DFT results

## K2U2O7 (space group P2_1/c, monoclinic)
r2SCAN+SOC results
intrinsic thermopower along the most conductive direction at 900 K: -130 μV K⁻¹
zero-doping Seebeck coefficient at 900 K in the second most conductive principal direction: -364 μV K⁻¹
intrinsic Seebeck coefficient along the least conductive principal axis at 900 K: 998 μV K⁻¹

## Ir2Rh (space group P4/mmm, tetragonal), v_{Rh} (q = 0), supercell of 54 atoms, under iridium-rich conditions
r2SCAN meta-GGA results
formation energy: 2.09 eV

## 3C-SiC (110)/vanadium tetraphosphide interface
r2SCAN meta-GGA results
interfacial energy per unit area (γ_int): 1.94 J/m²

## Na3Rh(NO2)6 (space group R-3m, rhombohedral), electron transport
r2SCAN+SOC results
remark: The electrons are so heavy that they may hop rather than move in bands, which the calculation assumes
thermoelectric power (TEP) at room temperature with doping of 1e+18 per cubic centimetre: -793 μV K⁻¹
thermoelectric power (TEP) at room temperature with doping of 1e+19 per cubic centimetre: -595 μV K⁻¹
thermoelectric power (TEP) at room temperature with doping of 1e+20 per cubic centimetre: -396 μV K⁻¹
thermoelectric power (TEP) at room temperature with doping of 1e+21 per cubic centimetre: -193 μV K⁻¹

## Sr2NiF8 (space group C2/m, monoclinic)
r2SCAN+U results
remark: elastically unstable
C44: 10.9 GPa
C55: 44.5 GPa
C66: 2.3 GPa
C15: -7.3 GPa
C25: 11.0 GPa
C35: -2.4 GPa

## glassy Te58Si30Ge12
r2SCAN+rVV10 results
remark: a learned potential made the glass
high-frequency dielectric constant: 10.5
static relative permittivity: 13.6

## Cmce BaSiN2 (010) on a Fm-3m barium fluoride (110) substrate
r2SCAN+rVV10 results
interface separation energy: 0.75 J/m²
shortest interatomic distance across the interface: 2.67 Å
interfacial dipole shift: -0.39 eV

## InGaTeSe (space group P3m1, trigonal)
HSE06 hybrid DFT results
high-frequency relative permittivity: 8.37
refractive index n: 2.89
optical anisotropy Δn: 0.081
R (below E_g): 0.236
clamped-ion polarisability: 20.3 Å³ per formula unit

## Cs2NH5 (space group Cm, monoclinic), (010) facet, d_slab = 8.8 Å
r2SCAN meta-GGA results
computed minimum vertical band gap: 3.130 eV

## WMoSe4 (space group P-6m2, hexagonal)
HSE06 hybrid DFT results
computed band gap: 1.42 eV
observed: Mo0.5W0.5Se2 (monolayer, P63/mmc): optical gap = 1.57 eV (monolayer, 300 K, photoluminescence)

## C7H7LiO4 (space group P2_1/c, monoclinic), N_{O}, site multiplicity 4, Wyckoff letter e, coordinates 0.24 0.05 0.25
HSE06 hybrid DFT results
(0/+1) CTL above the VBM: 0.58 eV
(0/+1) CTL below the CBM: 3.69 eV
(-1/0) CTL above the VBM: 2.16 eV
(-1/0) CTL below the CBM: 2.11 eV

## Mg6SiO8 (space group Fm-3m, cubic), valence-band holes
HSE06+SOC results
thermoelectric power (TEP) at 900 K with doping of 1e+18 per cubic centimetre: 886 μV K⁻¹
thermoelectric power (TEP) at 900 K with doping of 1e+19 per cubic centimetre: 688 μV K⁻¹
thermoelectric power (TEP) at 900 K with doping of 1e+20 per cubic centimetre: 490 μV K⁻¹
thermoelectric power (TEP) at 900 K with doping of 1e+21 per cubic centimetre: 290 μV K⁻¹

## amorphous La29Ti26Ta24Si21 oxide
r2SCAN+rVV10 results
remark: a learned potential made the glass
volumetric mass density: 5.605 g/cm3
elastic modulus (E): 91.026 GPa
average cation coordination number: 5.847
mean bond length: 2.123 Å
formation energy relative to the pure elements: -3.329 eV/atom

## MgHgS2 (space group P3m1, trigonal)
r2SCAN meta-GGA results
⟨q_Bader⟩(Mg): 1.68 e
⟨q_Bader⟩(Hg): 0.60 e
⟨q_Bader⟩(S): -1.14 e

## Mn2MoO5 (space group I4_1/amd, tetragonal)
r2SCAN+U results
ρ_calc: 4.18 g/cm3
ΔE vs. competing phases: 111 meV atom⁻¹

## Fe5O7 (space group Cm, monoclinic)
r2SCAN+U results
Fe–O nearest-neighbor distance: 1.90 Å

## Fe5SiB2 (space group I4/mcm)
DFT (PBEsol) results
spin-resolved plasma frequency (majority channel): 1.9 eV
N(E_F) for majority spin: 0.33 per eV per atom
electron-phonon coupling strength in the majority-spin channel: 0.39
transport e-ph coupling strength of majority-spin electrons: 0.39
spin-resolved plasma frequency (minority channel): 2.2 eV
minority-spin electronic density of states N_↓(E_F): 0.62 per eV per atom

## WPd2Ag (space group P4/mmm)
r2SCAN meta-GGA results
⟨q_Bader⟩(W): 0.79 e
⟨q_Bader⟩(Pd): -0.41 e
⟨q_Bader⟩(Ag): 0.03 e

## CaZnO2 (space group Cmcm)
r2SCAN meta-GGA results
m_e*: 0.37 m₀

## Co2Ir2NiAg (space group Amm2)
DFT (PBEsol) results
ρ_calc: 14.60 g/cm3
⟨d_NN⟩: 2.552 Å
lattice parameter along the a axis: 3.571 Å
unit-cell edge length b: 3.768 Å
c lattice constant: 11.31 Å
mean bond length between the Ir site and its 12 nearest neighbours: 2.608 Å

## 3R beta-CuSCN (space group R3m, rhombohedral)
HSE06 hybrid DFT results
computed band gap: 3.40 eV
observed: band gap = 3.6 eV (beta, hexagonal (rhombohedral), powder, UV-visible absorption)

## AgTlO2 (space group R-3m, rhombohedral), (11-20) facet, d_slab = 5.1 Å
MGGAC results
surface electron affinity: 4.72 eV

## Tl2BaSnSe4 (space group I-42m, tetragonal)
r2SCAN+SOC results
spin-splitting energy ΔE (VB): 0.00 meV
conduction band spin-splitting energy: 120 meV

## K2Pb2O3 (space group I2_13, cubic), valence-band holes
HSE06+SOC results
thermoelectric power (TEP) at 600 K with doping of 1e+18 per cubic centimetre: 432 μV K⁻¹
thermoelectric power (TEP) at 600 K with doping of 1e+19 per cubic centimetre: 240 μV K⁻¹
thermoelectric power (TEP) at 600 K with doping of 1e+20 per cubic centimetre: 89 μV K⁻¹

## Mg3FeO4 (space group C2/m)
r2SCAN+U results
heat of formation: -2.63 eV/atom

## TlYCo2Cl8 (space group R-3)
r2SCAN+U+rVV10 shifted to the HSE06 gap results
ordinary index n_o at 589 nm (E ⊥ c): 1.86
refractive index along the c axis at 589 nm: 1.88

## Ni3Sn4 (space group R-3m, rhombohedral), v_{Sn} (q = 0), Wyckoff position 6c at (0, 0, 0.2), Sn-rich limit
r2SCAN meta-GGA results
unrelaxed formation energy E_f: 1.82 eV
change in total magnetic moment: 0.0 μ_B

## U2Nb (space group P6/mmm, hexagonal)
PET-MAD-S 1.6 (machine-learned potential) results
lowest optical-branch frequency at the BZ center (negative for an imaginary mode): 21.49 cm^-1

## beta-Sn (space group I4_1/amd, tetragonal), Sn 3d5/2 core-level photoemission
HSE06 hybrid DFT results
binding energy relative to the Fermi level: 482.29 eV

## Gd3Ru2Ge3 (space group Cmcm, orthorhombic)
r2SCAN meta-GGA results
maximum spin moment within an atomic sphere: 7.12 μ_B

## Rb2SeSO5 (space group P1, triclinic)
DFT (PBEsol) results
K_0: 16 GPa

## AgCuPdF6 (space group P4_2nm, tetragonal)
r2SCAN meta-GGA results
mean on-site force constant Φ_ii of Ag: 116 N/m
mean on-site force constant Φ_ii of Cu: 258 N/m
mean on-site force constant Φ_ii of Pd: 241 N/m
mean on-site force constant Φ_ii of F: 82 N/m